Values from experiment

C6H10ON2Cl2 (P-1, Z = 2, 190 K, diffraction) | lab-measured | unit cell volume 422.1 Å³